First-principles data

At the DFT-r2SCAN level, Pd9V2Zr (R-3m) shows a volume per atom of 15.1 Å³ per atom. At the PET-OMat-S (machine-learned potential) level, PbCd4S3Se2 (C2/m) shows a volume per atom of 23.3 Å³ per atom. At the r2SCAN+rVV10 level, Pd2Si3 (P63/mmc) shows a volume per atom of 15.6 Å³ per atom. According to r2SCAN+rVV10, GaP3N6 (P21/c) has a volume per atom of 10.6 Å³ per atom. According to DFT-r2SCAN, Ga3Ag8Ca3 (Immm) has a volume per atom of 20.8 Å³ per atom. According to DFT-r2SCAN, black dioptase (CuSiO3) has a volume per atom of 15.6 Å³ per atom. In the lab, it shows a volume of 15.50 Å³/atom (diffraction). According to r2SCAN+rVV10, Zn3O5C (C2) has a volume per atom of 12.8 Å³ per atom. According to DFT-r2SCAN, KAmS2O8 (P-1) has a volume per atom of 13.4 Å³ per atom. At the DFT-r2SCAN level, Ti3K4S14 (C2/c) shows a volume per atom of 24.3 Å³ per atom. According to DFT-r2SCAN, PbSnZn2Sb4 (I-4) has a volume per atom of 32.3 Å³ per atom. At the DFT-r2SCAN level, ScNaSiS4 (P21/m) shows a volume per atom of 21.5 Å³ per atom. At the rev-vdW-DF2 level, NbInS3 (P21/m) (+0.5% biaxial strain in the (100) plane) shows a volume per atom of 20.0 Å³ per atom.